DFT results

cubic K₃NaF₄ (Pm-3m, no. 221); DFT (r2SCAN); electronic dielectric constant 1.91; lowest optical phonon frequency -91 1/cm; highest zone-centre vibrational frequency including the LO shift 350 1/cm
AgTaO3 (R-3c); DFT (r2SCAN); electronic dielectric constant 5.92; lowest optical phonon frequency 48 1/cm; highest zone-centre vibrational frequency including the LO shift 927 1/cm; frequency ω for in-phase motion of silver and its periodic copies 91 1/cm
rhombohedral Y₃O₄Br (R-3m, no. 166); DFT (r2SCAN); electronic dielectric constant 3.96; frequency of the softest optical mode at the Brillouin-zone center 66 1/cm; highest zone-centre vibrational frequency including the LO shift 658 1/cm; mean polar phonon frequency 80 1/cm
cubic rubidium hexafluorohafnate (Fm-3m, no. 225); DFT (r2SCAN); electronic dielectric constant 1.99; frequency of the softest optical mode at the Brillouin-zone center -45 1/cm; highest zone-centre vibrational frequency including the LO shift 595 1/cm
monoclinic LaIO₄ (Cc, no. 9); DFT (r2SCAN); electronic dielectric constant 4.49
orthorhombic RbAuTe (Pmma, no. 51); DFT (r2SCAN); electronic dielectric constant 5.77; frequency of the softest optical mode at the Brillouin-zone center 36 1/cm; highest zone-centre vibrational frequency including the LO shift 204 1/cm
orthorhombic NaCaSbO₄ (Pmc2₁, no. 26); DFT (r2SCAN); electronic dielectric constant 3.35; frequency of the softest optical mode at the Brillouin-zone center 96 1/cm; highest zone-centre vibrational frequency including the LO shift 742 1/cm; lowest polar phonon frequency 96 1/cm; static birefringence 0.82
rhombohedral perovskite BiAlO₃; DFT (r2SCAN); electronic dielectric constant 5.43; frequency of the softest optical mode at the Brillouin-zone center 76 1/cm; highest zone-centre vibrational frequency including the LO shift 743 1/cm
hexagonal lead fluoride (P-62m, no. 189); DFT (r2SCAN); electronic dielectric constant 3.61; frequency of the softest optical mode at the Brillouin-zone center -63 1/cm; highest zone-centre vibrational frequency including the LO shift 366 1/cm; vs expt.: PbF2 (fluorite, Fm-3m): electronic permittivity = 2.9 (approximate value)
orthorhombic aluminum phosphate (C222₁, no. 20); DFT (r2SCAN); electronic dielectric constant 2.23; vs expt.: AlPO4 (P3221): electronic permittivity = 2.35 (along c, optical value quoted from Weber's handbook)
trigonal Bi₂GeTe₄ (P-3m1, no. 164); DFT (r2SCAN); electronic dielectric constant 22.06
RaZrS3 (Pm-3m); DFT (r2SCAN); electronic dielectric constant 8.48
monoclinic YAs₂O₄Cl (P2/c, no. 13); DFT (r2SCAN); electronic dielectric constant 4.64
β-cesium tin bromide; DFT (r2SCAN); electronic dielectric constant 5.93
BeTiO3 (R-3c); hybrid DFT (HSE06); electronic dielectric constant 5.05; frequency of the softest optical mode at the Brillouin-zone center -94 1/cm; highest zone-centre vibrational frequency including the LO shift 1069 1/cm
rhombohedral LiGeI₃ (R3c, no. 161); DFT (r2SCAN); electronic dielectric constant 6.97